## LaCuSbO (P4/nmm), (100) surface, 8.2 Å film
PBE+D3(BJ) results
electronic DOS in a window of about ±0.2 eV centered on the Fermi energy: 0.381 states/eV per atom

## beta-BaZn2P2
LDA results
electronic DOS in a window of about ±0.2 eV centered on the Fermi energy: 0.069 states/eV per atom

## CaSn (Cmcm)
TPSS results
electronic DOS in a window of about ±0.2 eV centered on the Fermi energy: 0.525 states/eV per atom

## A15 Ti3Hg (Pm-3n)
GGA-PBE results
electronic DOS in a window of about ±0.2 eV centered on the Fermi energy: 0.882 states/eV per atom

## rock-salt scandium mononitride, uniaxial [001] strain of -1%
GGA-PBE results
electronic DOS in a window of about ±0.2 eV centered on the Fermi energy: 0.021 states/eV per atom
energy relative to the unstrained structure: 1.423 meV/atom
axial stress under uniaxial loading (tensile positive): -3.731 GPa

## PtRu3 (Pmmm), keeping the PtCu3 lattice
PBEsol+SOC results
electronic DOS in a window of about ±0.2 eV centered on the Fermi energy: 0.881 states/eV per atom
avg. Fermi velocity v_F: 5.216 10⁵ m/s

## InCu2Sn (P-6m2), on the lattice of AgCu2Sn
GGA-PBE results
electronic DOS in a window of about ±0.2 eV centered on the Fermi energy: 0.368 states/eV per atom
avg. Fermi velocity v_F: 10.53 10⁵ m/s

## PtSnO2 (R-3m), keeping the PtCoO2 lattice
TPSS results
electronic DOS in a window of about ±0.2 eV centered on the Fermi energy: 0.347 states/eV per atom
avg. Fermi velocity v_F: 4.889 10⁵ m/s

## Tl (thallium metal) (P6_3/mmc), at 2 gigapascals
GGA-PBEsol results
electronic DOS in a window of about ±0.2 eV centered on the Fermi energy: 0.391 states/eV per atom
avg. Fermi velocity v_F: 12.21 10⁵ m/s
isotropic shear modulus μ (Hill approximation): 7.43 GPa
Hill-averaged Young's modulus: 21.19 GPa
elastic tensor component C11: 52.12 GPa
elastic tensor component C12: 45.47 GPa
experiment: Tl (P63/mmc) at ambient pressure: Young's modulus = 15.3 GPa (single crystal, Hill average of measured single-crystal constants); Tl (alpha, hcp, P63/mmc) at ambient pressure: C12 = 35.4 GPa (single crystal, 295 K, adiabatic); Tl (hcp, P63/mmc) at ambient pressure: shear modulus = 2.75 GPa; Tl (hexagonal, P63/mmc) at ambient pressure: C11 = 40.8 GPa (single crystal, 298 K, adiabatic)

## TiNbTaAl5 (P4/mmm)
r²SCAN results
remark: doubtful
electronic DOS in a window of about ±0.2 eV centered on the Fermi energy: 0.317 states/eV per atom

## Ag2InGa (P4/mmm), on the lattice of Ag2InSn
LDA results
electronic DOS in a window of about ±0.2 eV centered on the Fermi energy: 0.347 states/eV per atom
avg. Fermi velocity v_F: 11.53 10⁵ m/s

## rock-salt silicon carbide
GGA-PBEsol results
electronic DOS in a window of about ±0.2 eV centered on the Fermi energy: 0.137 states/eV per atom
energy relative to the P63mc (form 1) phase: 657.1 meV/atom

## Cu (copper) (Fm-3m), -2.4% biaxial (001) strain at constant perpendicular cell length
WC results
electronic DOS in a window of about ±0.2 eV centered on the Fermi energy: 0.289 states/eV per atom
avg. Fermi velocity v_F: 11.04 10⁵ m/s
free-carrier plasma energy averaged over all directions: 9.323 eV
unscreened plasma energy in the basal plane: 9.317 eV
Drude plasma energy ħω_p along the c axis: 9.336 eV
product of resistivity and electron mean free path, averaged over directions: 6.291 10⁻¹⁶ Ω m²
experiment: unstrained Cu (Fm-3m): plasma energy = 8.7 eV (Drude fit with constant interband permittivity), plasma energy = 8.88 eV (Drude fit to measured dielectric function), plasma energy = 9.3 eV (bulk)

## 2H-elemental silver, under biaxial strain of -0.5% in the (0001) plane
GGA-PBE results
electronic DOS in a window of about ±0.2 eV centered on the Fermi energy: 0.293 states/eV per atom
avg. Fermi velocity v_F: 13.12 10⁵ m/s
free-carrier plasma energy averaged over all directions: 8.911 eV
unscreened plasma energy in the basal plane: 8.909 eV
Drude plasma energy ħω_p along the c axis: 8.914 eV
product of resistivity and electron mean free path, averaged over directions: 8.605 10⁻¹⁶ Ω m²
experiment: unstrained Ag (Fm-3m): plasma energy = 9.02 eV (Drude fit to optical data), plasma energy = 9.2 eV (Drude fit with constant interband permittivity), plasma energy = 9.1 eV (300 K, infrared Drude fit)

## L21 ScPd2Al
GGA-PBEsol results
electronic DOS in a window of about ±0.2 eV centered on the Fermi energy: 0.476 states/eV per atom
avg. Fermi velocity v_F: 6.336 10⁵ m/s
isotropic shear modulus μ (Hill approximation): 42.31 GPa
Hill-averaged Young's modulus: 115.7 GPa
elastic tensor component C11: 181.0 GPa
elastic tensor component C12: 128.2 GPa

## WZrSe4 (P3m1)
LDA results
electronic DOS in a window of about ±0.2 eV centered on the Fermi energy: 0.350 states/eV per atom

## Li5Zn2 (R-3m), on the lattice of Li5Sn2
GGA-PBEsol results
electronic DOS in a window of about ±0.2 eV centered on the Fermi energy: 0.465 states/eV per atom

## VSSe, sheet, two layers, turned 180°, Se over V
PBE+D3(BJ) results
electronic DOS in a window of about ±0.2 eV centered on the Fermi energy: 0.602 states/eV per atom
DOS spin polarization near E_F: -0.33 %
maximum local spin moment: 0.570 Bohr magnetons

## A15 Nb3Ir
SCAN results
electronic DOS in a window of about ±0.2 eV centered on the Fermi energy: 0.556 states/eV per atom

## face-centered cubic gold
r²SCAN results
electronic DOS in a window of about ±0.2 eV centered on the Fermi energy: 0.270 states/eV per atom
avg. Fermi velocity v_F: 14.26 10⁵ m/s
isotropic shear modulus μ (Hill approximation): 18.36 GPa
Hill-averaged Young's modulus: 52.99 GPa
elastic tensor component C11: 168.9 GPa
elastic tensor component C12: 147.2 GPa
experiment: shear modulus = 28 GPa (fcc, polycrystal), Young's modulus = 79 GPa, C11 = 186 GPa (single crystal, 298 K, adiabatic), C12 = 162 GPa (cubic, 298 K)

## IrPt (P-6m2)
r²SCAN results
electronic DOS in a window of about ±0.2 eV centered on the Fermi energy: 1.658 states/eV per atom
avg. Fermi velocity v_F: 3.422 10⁵ m/s
free-carrier plasma energy averaged over all directions: 7.205 eV
unscreened plasma energy in the basal plane: 7.224 eV
Drude plasma energy ħω_p along the c axis: 7.166 eV
product of resistivity and electron mean free path, averaged over directions: 4.660 10⁻¹⁶ Ω m²

## TaSiC2 (P-4m2)
rSCAN results
electronic DOS in a window of about ±0.2 eV centered on the Fermi energy: 0.499 states/eV per atom
avg. Fermi velocity v_F: 4.102 10⁵ m/s

## hcp Cd (P63/mmc)
GGA-PBEsol results
electronic DOS in a window of about ±0.2 eV centered on the Fermi energy: 0.222 states/eV per atom
avg. Fermi velocity v_F: 14.18 10⁵ m/s

## NbWRhAl (P4mm)
r2SCAN+SOC results
electronic DOS in a window of about ±0.2 eV centered on the Fermi energy: 0.721 states/eV per atom
avg. Fermi velocity v_F: 2.959 10⁵ m/s